Compound & Space group & Case & Functional & B$_0$ [GPa] & experimental value \\
\hline
CsH$_3$Cd$_2$S$_2$O$_{10}$ & C2/m & - & r²SCAN & 34 & - \\
TbCoIn$_5$ & P4/mmm & - & r²SCAN & 78 & - \\
Zr4Ge2CN & P-3m1 & - & HSE & 166 & - \\
MgZrAu$_2$ & Fm-3m & - & r²SCAN & 127 & - \\
Mg$_2$B$_2$C & C2/m & - & r²SCAN & 78 & - \\
spinel ZnCr$_2$O$_4$ & - & - & B3LYP & 189 & bulk modulus = 183.1 GPa (spinel) \\
Zr2PdAuGa2 & P-3m1 & 2 + 2 superlattice & GGA-PBEsol & 140 & - \\
LiMgMnIn$_{12}$Ga$_2$As$_{16}$ & C2 & - & r²SCAN+rVV10 & 60 & - \\